Simulation summary

ordered Cd$_{0.25}$Hg$_{0.75}$Te [I$\bar{4}$2m]
functional: GGA-PBEsol
lowest Γ-point phonon frequency excluding acoustic modes (imaginary reported as negative): 21.67 cm-1
mean coefficient of linear thermal expansion at room temperature: 4.852 ppm/K
average Grüneisen parameter at room temperature: 0.517
heat capacity C$_p$ at room temperature: 49.04 J/(mol K)
298.15 K entropy: 103.88 J/(mol K)

Mg15In4Ga [P4/mmm]
functional: r²SCAN
ΔE$_{hull}$: 12 meV/atom
cohesive energy per atom: 2.01 eV per atom
density of states at the Fermi level: 0.40 per eV per atom
unrenormalised electronic heat capacity coefficient: 18.8 mJ/(mol K²)
mass density: 3.40 g cm⁻³

TiNbPdAl [P4mm]
functional: r²SCAN
ΔE$_{hull}$: 60 meV/atom
cohesive energy per atom: 5.18 eV per atom
density of states at the Fermi level: 0.40 per eV per atom
unrenormalised electronic heat capacity coefficient: 3.76 mJ/(mol K²)
mass density: 7.10 g cm⁻³

SnPd$_2$Mg$_2$ [Immm]
functional: r²SCAN
ΔE$_{hull}$: 90 meV/atom
cohesive energy per atom: 3.51 eV per atom
density of states at the Fermi level: 0.37 per eV per atom
unrenormalised electronic heat capacity coefficient: 4.35 mJ/(mol K²)
mass density: 6.75 g cm⁻³
formation energy E$_f$ calculated with spin–orbit coupling (SOC): -0.526 eV per atom

CoY$_2$Si$_3$ [P6/mmm]
functional: r²SCAN
ΔE$_{hull}$: 23 meV/atom
cohesive energy per atom: 5.27 eV per atom
density of states at the Fermi level: 0.47 per eV per atom
unrenormalised electronic heat capacity coefficient: 6.72 mJ/(mol K²)
mass density: 4.83 g cm⁻³

BiCuYb [P6$_3$mc]
functional: r²SCAN
ΔE$_{hull}$: 58 meV/atom
cohesive energy per atom: 3.29 eV per atom
density of states at the Fermi level: 0.18 per eV per atom
unrenormalised electronic heat capacity coefficient: 1.29 mJ/(mol K²)
mass density: 10.67 g cm⁻³
formation energy E$_f$ calculated with spin–orbit coupling (SOC): -0.509 eV per atom

dialuminum trisulfide (Al2S3) [Cc]
functional: r²SCAN
constant-volume heat capacity at 50 K: 20.0 J/(mol K)
constant-volume heat capacity at 100 K: 49.5 J/(mol K)
constant-volume heat capacity at 200 K: 87.0 J/(mol K)
constant-volume heat capacity at 298 K: 104.0 J/(mol K)
constant-volume heat capacity at 600 K: 119.0 J/(mol K)
constant-volume heat capacity at 1000 K: 122.5 J/(mol K)
experiment: Al2S3 (P61): heat capacity = 105.1 J/(mol K) (298.15 K, evaluated compilation)

NdKTe$_2$ [R$\bar{3}$m]
functional: r2SCAN+rVV10
vibrational entropy S$_{vib}$ at T = 50 K: 31.6 J/(mol K)
vibrational entropy S$_{vib}$ at T = 100 K: 80.4 J/(mol K)
vibrational entropy S$_{vib}$ at T = 200 K: 143.2 J/(mol K)
vibrational entropy S$_{vib}$ at T = 298 K: 182.0 J/(mol K)
vibrational entropy S$_{vib}$ at T = 600 K: 250.8 J/(mol K)
vibrational entropy S$_{vib}$ at T = 1000 K: 301.6 J/(mol K)